Calculations on Pd4MnSb [C2/m] with DFT (r2SCAN) yield a net spin moment of 0.00 μ_B/atom.
With DFT-PBEsol, we obtain for a (10-10) film of SrLa2Cu6 (about 13 Å thick ({11-20} on the underlying hexagonal axes), with Li for the outermost Cu) a net spin moment of 0.08 μ_B/atom.
With hybrid DFT (HSE06), we obtain for WCo4Au4 [Cm] (on the lattice of WCo4Rh4) a net spin moment of 0.81 μ_B/atom.
Calculations on FeCo3Al2 [P4/mmm] (+0.5% uniaxial strain along [001]) with DFT (r2SCAN) yield a net spin moment of 0.87 μ_B/atom.
With hybrid DFT (HSE06), we obtain for FeBaAsO6 [P312] (remark: not the ground state) a net spin moment of 0.33 μ_B/atom.
With DFT (r2SCAN), we obtain for Cu2Pt4Rh3 [C2/m] a net spin moment of 0.00 μ_B/atom.
Calculations on NiNa2O2 [R-3m] with PBEsol+SOC yield a net spin moment of 0.28 μ_B/atom.
With DFT (r2SCAN), we obtain for Yb(CO3)(OH) [P212121] a net spin moment of 0.14 μ_B/atom.
Calculations on Pu2ScCaO8 [Pmmn] with DFT (r2SCAN) yield a net spin moment of 0.42 μ_B/atom.
With DFT (r2SCAN), we obtain for HfTi2N4 [Pnma] a net spin moment of 0.00 μ_B/atom.
With r2SCAN+rVV10, we obtain for Mg10Sb2Te7 [R-3m] a net spin moment of 0.00 μ_B/atom.
Calculations on IrOsGd2P2O2 [P-4m2] with DFT (r2SCAN) yield a net spin moment of 0.00 μ_B/atom.
Calculations on Ag2Os5Hf6 [I4/mmm] with DFT (r2SCAN) yield a net spin moment of 0.00 μ_B/atom.
Calculations on Sr3AsBr3 [Pm-3m] with DFT (r2SCAN) yield a net spin moment of 0.00 μ_B/atom.
With r2SCAN+U, we obtain for Ti4La5O15 [P21/c] a net spin moment of 0.04 μ_B/atom.
With HSEsol, we obtain for Ag16In7GaAl8Se32 [I-4] a net spin moment of 0.00 μ_B/atom.
Calculations on ordered Cs0.75Rb0.25Au [Pm-3m] with DFT (r2SCAN) yield a net spin moment of 0.00 μ_B/atom.
Calculations on Bi2IrO6 [Pbca] with r2SCAN+rVV10 (remark: the magnetic order is undecided) yield a net spin moment of 0.13 μ_B/atom.
Calculations on pyrochlore V2Lu2O7 [Fd-3m] (FM ordering) with HSE12s yield a net spin moment of 0.18 μ_B/atom. As measured, V2Lu2O7 (Fd-3m) has a net moment of 0.176 μB/atom (at 5 K, by magnetisation measurements, on a polycrystal).
With DFT (r2SCAN), we obtain for ordered Zr0.25Ti0.75Co [P4/mmm] a net spin moment of 0.46 μ_B/atom.
Calculations on Cs2Nd2(SeO3)(TeO3)I4 [P1] with hybrid DFT (HSE06) (remark: 4f moments left out) yield a net spin moment of 0.00 μ_B/atom.
With DFT-PBEsol, we obtain for Fe3ZrSc2Ge3 [Pnma] a net spin moment of 0.00 μ_B/atom.
With LDA (VWN), we obtain for a (111)-oriented surface of Rh3Cr [Pm-3m] (8.6 Å thick film) a net spin moment of 0.41 μ_B/atom.
Calculations on Yb4Ge3O9F6 [Cmcm] with DFT (r2SCAN) yield a net spin moment of 0.18 μ_B/atom.
Calculations on Y7B3 [R-3m] with DFT (r2SCAN) yield a net spin moment of 0.21 μ_B/atom.
With DFT (r2SCAN), we obtain for CoMnLiSb [F-43m] a net spin moment of 1.00 μ_B/atom.
Calculations on SnCuTeO6 [C2/c] with r2SCAN+U yield a net spin moment of 0.00 μ_B/atom.
With r2SCAN+rVV10, we obtain for NbCs2Cl4F2 [I4/mmm] a net spin moment of 0.00 μ_B/atom.
Calculations on Nb3TlO8 [P21/m] with DFT (r2SCAN) yield a net spin moment of 0.00 μ_B/atom.
With DFT (r2SCAN), we obtain for SnCuNi14 [Amm2] a net spin moment of 0.55 μ_B/atom.
With r2SCAN+U, we obtain for Mo2NbO6 [Pc] a net spin moment of 0.00 μ_B/atom.
Calculations on VZrSe4 [P2/m] with r2SCAN+rVV10 yield a net spin moment of 0.19 μ_B/atom.